{"formula": "thallium barium yttrium sulfide TlBa2YS5", "sg": "Cmc2_1", "xc": "r2SCAN+rVV10", "number of electrons in occupied 3p states per S atom": 5.0, "occupied S 3p band center relative to the valence band maximum [eV]": -1.44}
{"formula": "Ti-Al-Sn compound Ti5AlSn3", "sg": "P6_3/mcm", "xc": "r2SCAN", "calculated energy gap including spin-orbit interaction [eV]": 0.00}
{"formula": "SrCa4O5", "sg": "C2/m", "case": "Sr vacancy", "xc": "r2SCAN with HSE06 band edges", "zero-phonon transition energy for electron capture by the q = -1 defect [eV]": 3.84, "lattice reorganization energy λ (e⁻ capture, initial q = -1) [eV]": 1.02, "average phonon energy for electron capture in charge state -1 [meV]": 50, "Huang–Rhys factor (lower bound) for electron capture in the -1 charge state": 20.5, "classical electron capture barrier for charge state -1 [eV]": 1.95, "Eem (radiative e⁻ capture, initial charge -1) [eV]": 2.82}
{"formula": "La2ScCu3Ge4", "sg": "P-4m2", "xc": "r2SCAN", "bulk resistivity times mean free path along the axis where the product is largest [×10⁻¹⁶ Ω m²]": 167}
{"formula": "Hf-Pd-Cu-Al compound Hf2PdCu3Al2", "sg": "P-4m2", "xc": "r2SCAN", "mean Bader effective charge QB of Hf [e]": 1.56, "mean Bader effective charge QB of Pd [e]": -1.85, "mean Bader effective charge QB of Cu [e]": -1.12, "mean Bader effective charge QB of Al [e]": 1.04}
{"formula": "Ta3Nb", "sg": "Cmcm", "case": "+3.38% shear strain between [001] and [100]", "xc": "r2SCAN", "average nearest-neighbor distance [Å]": 2.809, "distance from tantalum to the closest atom in its first coordination shell [Å]": 2.798, "first-shell Ta bond distance (max.) [Å]": 2.915}
{"formula": "alpha-TiNBr", "sg": "Pmmn", "xc": "r2SCAN", "non-SOC r2SCAN band gap [eV]": 0.90}
{"formula": "Zr-Zn compound ZrZn3", "sg": "Fm-3m", "xc": "r2SCAN", "shear modulus G [GPa]": 30.8, "modulus of elasticity [GPa]": 84.5}
{"formula": "TlPu3Br8", "sg": "R-3m", "xc": "r2SCAN+rVV10", "volume [Å^3/atom]": 40.8}
{"formula": "WO3", "sg": "Pbcn", "case": "electrons", "xc": "HSE06 + SOC", "thermopower at 900 K for a doping level of 1e+18 cm⁻³ [μV/K]": -643, "thermopower at 900 K for a doping level of 1e+19 cm⁻³ [μV/K]": -445, "thermopower at 900 K for a doping level of 1e+20 cm⁻³ [μV/K]": -250, "thermopower at 900 K for a doping level of 1e+21 cm⁻³ [μV/K]": -83}
{"formula": "Ag2AlSbS4", "sg": "P1", "xc": "HSE06", "calculated minimum direct band gap [eV]": 2.17, "calculated energy gap including spin-orbit interaction [eV]": 1.79, "calculated minimum direct band gap with spin-orbit coupling [eV]": 2.10}
{"formula": "Cm4TiO4Se4", "sg": "C2/m", "xc": "r2SCAN", "convex hull distance ΔE_hull [meV/atom]": 0.0, "crystal binding energy relative to isolated atoms [eV/atom]": 5.96, "theoretical density [g cm⁻³]": 8.87, "M_tot [μB per formula unit]": 0.00, "formation energy E_f calculated with spin–orbit coupling (SOC) [eV/atom]": -2.769}
{"formula": "beryllium selenide BeSe", "sg": "P4_2/mnm", "case": "uniaxial [001] strain of +2%, laterally clamped", "xc": "PBEsol", "lowest zone-center optical phonon frequency (negative if imaginary) [cm^-1]": 39.68}
{"formula": "CsNa2Cl3·2H2O", "sg": "C2/c", "xc": "r2SCAN", "Cs a-axis RMS displacement at 298 K [Å]": 0.160, "r.m.s. amplitude of vibration of cesium parallel to the b axis at 298 K [Å]": 0.169, "rms displacement of Cs along c at 298 K [Å]": 0.201, "Na a-axis RMS displacement at 298 K [Å]": 0.150, "r.m.s. amplitude of vibration of sodium parallel to the b axis at 298 K [Å]": 0.164, "rms displacement of Na along c at 298 K [Å]": 0.156}
{"formula": "Sn(AsO4)F", "sg": "Pnma", "case": "conduction electrons", "xc": "r2SCAN + SOC", "maximum S²σ/τ at room temperature [×10¹⁰ W/(m K² s)]": 2.6, "maximum S²σ/τ at 600 K [×10¹⁰ W/(m K² s)]": 7.2, "maximum S²σ/τ at 900 K [×10¹⁰ W/(m K² s)]": 13}
{"formula": "barium manganese germanide BaMnGe", "sg": "P4/nmm", "case": "under biaxial strain of -2% in the (100) plane", "xc": "r2SCAN", "remark": "doubtful: this method may have relaxed the cell to another structure than the given one", "lattice constant c [Å]": 9.870, "theoretical density [g cm⁻³]": 4.752, "lab value": "unstrained BaMnGe (P4/nmm): a = 4.521, c = 7.906 Å (diffraction)"}